First-principles data

Q: What does r2SCAN shifted to the HSE06 gap give for strontium lanthanum fluoride (SrLa5F17) [Cm]?
A: The refractive index at long wavelengths is 1.58, the electronic permittivity is 2.49, the refractive index at 589 nm is 1.59, the birefringence at long wavelengths is 0.008, the birefringence at 589 nm is 0.008 and the Abbe number is 93.

Q: What does r2SCAN give for LaY3 intermetallic [Cmcm]?
A: The nearest neighbours (Y–Y) is 3.62 Å and the nearest neighbours (La–La) is 3.65 Å.

Q: What does BLYP give for DyAs [Fm-3m] (remark: 4f levels left out)?
A: The theoretical band gap is 0.00 eV.

Task: estimate the r2SCAN result for Y3IrAu2 intermetallic [P4/mmm].
Answer: interband ε2 (0.5 eV) 68, interband ε2 (0.75 eV) 33, interband ε2 (1 eV) 21, interband ε2 (1.25 eV) 10, interband ε2 (1.5 eV) 6.5 and interband ε2 (2 eV) 6.8

Task: estimate the r2SCAN+rVV10 result for thallium holmium protactinium sulfide (Tl3Ho3PaS8) [R-3m].
Answer: electron density of states mass 3.3 m_e, effective density of conduction states at 300 K 1.5e+20 per cm³, distance to the next conduction band of its spin 0.02 eV, hole mass 42 m_e, hole density of states mass 13 m_e and effective density of valence states at 300 K 1.1e+21 per cm³

Task: estimate the r2SCAN with HSE06 band edges result for interstitial O in Mg4Nb2O9 [P-3c1] (in the growth that favours it most).
Answer: formation energy with Fermi level in mid gap 2.85 eV

Q: What does MACE-MPA-0 (machine-learned potential) give for Nb3MoRu2 intermetallic [P4/mmm] (biaxially strained by +1% in the (001) plane)?
A: The energy relative to the unstrained cell is 3.765 meV/atom and the mean in-plane stress, positive in tension is 3.722 GPa.

Task: estimate the HSE06 result for a pair made of a Ge-on-Y substitution and an O vacancy in C-type Y2O3.
Answer: transition level above valence band (+3/+1) 2.72 eV, transition level below conduction band (+3/+1) 2.94 eV, transition level above valence band (+1/-1) 4.31 eV, transition level below conduction band (+1/-1) 1.35 eV, transition level above valence band (-1/-2) 4.60 eV and transition level below conduction band (-1/-2) 1.06 eV

Task: estimate the r2SCAN result for Ti3Pt5 [Fmmm].
Answer: plasma frequency 2.64 eV, rms Fermi velocity 3.00 ×10⁵ m/s, resistivity times mean free path 25.7 ×10⁻¹⁶ Ω m², lowest plasma frequency 2.09 eV, highest plasma frequency 3.48 eV and resistivity times mean free path along best axis 14.6 ×10⁻¹⁶ Ω m²

Q: What does r2SCAN+rVV10 give for amorphous Si–Al–O–N (26.9 at.% Si, 11.5 at.% Al, 42.5 at.% O and 19.1 at.% N) (remark: a learned potential made the glass)?
A: The harmonic heat capacity (100 K) is 0.215 J/(g K), the harmonic heat capacity (150 K) is 0.374 J/(g K), the harmonic heat capacity (200 K) is 0.514 J/(g K), the harmonic heat capacity (250 K) is 0.633 J/(g K), the harmonic heat capacity (300 K) is 0.732 J/(g K) and the harmonic heat capacity (400 K) is 0.880 J/(g K).

Task: estimate the r2SCAN result for MnCoRhAl intermetallic [F-43m].
Answer: formation energy -0.57 eV/atom

Task: estimate the r2SCAN+rVV10 result for magnesium indium aluminum telluride (MgInAlTe4) [I-4].
Answer: shear modulus 16 GPa and Young's modulus 41 GPa

Task: estimate the HSE06 result for zinc-blende ZnS [F-43m].
Answer: theoretical least direct gap 3.27 eV
In experiments on it, the band gap is 3.6 eV (sphalerite, at Γ).

Task: estimate the r2SCAN+rVV10 with HSE06 band edges result for CuGaSe2(110) covered by NaLuS2(10-14).
Answer: valence offset (film less substrate) -1.36 eV and conduction offset (film less substrate) 0.523 eV

Q: What does r2SCAN give for Cd2SnGeP4 [I-4]?
A: The lattice constant a is 5.848 Å and the lattice constant c is 11.21 Å.

Task: estimate the r2SCAN with HSE06 band edges result for a S vacancy in skutterudite Ge3Ir2S3 (Wyckoff site 18f, x = 0.03, y = 0.19, z = 0.83, optimal growth conditions for forming this defect) (remark: further charges may be stable).
Answer: formation energy with Fermi level at valence band top (charge +2) 2.66 eV, formation energy with Fermi level at valence band top (charge +1) 2.56 eV, formation energy with Fermi level at valence band top (charge 0) 2.48 eV and formation energy with Fermi level at valence band top (charge -1) 3.75 eV

Q: What does r2SCAN give for amorphous CaMg (atomic ratio Ca:Mg = 55:45) (remark: a learned potential made the glass)?
A: The Kubo-Greenwood resistivity at 300 K is 65.2 μΩ cm.

Q: What does LDA give for Al4AsSb3 [P3m1] (remark: without LO-TO splitting)?
A: The highest zone-center phonon is 358 cm-1.

Task: estimate the r2SCAN result for a (010) slab of silver bismuth zirconium sulfide (AgBiZrS4) [Imma] (terminated by half a layer of Bi, with S beneath).
Answer: tensile surface stress averaged over directions -0.1 N/m

Q: What does r2SCAN give for calcium cobalt aluminum germanide (Ca2CoAl4Ge2) [I4/mmm]?
A: The phonon energy below which half of the resistivity at 77 K lies is 18 meV.

Task: estimate the r2SCAN result for Hf5Zr2N2 [C2/m].
Answer: quadrupole coupling size (N) 0.166 MHz and highest NQR line (N) 0.151 MHz

Q: What does MACE-MPA-0 (machine-learned potential) give for lanthanum phosphide (La2P) [I41/amd] (remark: without LO-TO splitting)?
A: The highest zone-center phonon is 232 cm-1.

Q: What does mBEEF give for RhNi3Cu3Al intermetallic [R3m] (remark: doubtful: it includes the strain energy of another functional's geometry)?
A: The formation energy is -0.10 eV/atom.

Task: estimate the PBEsol result for NiAs-type AlAs [P63/mmc].
Answer: volume 18.1 Å³/atom
Experiment gives AlAs (F-43m) a volume of 22.67 Å³/atom (diffraction).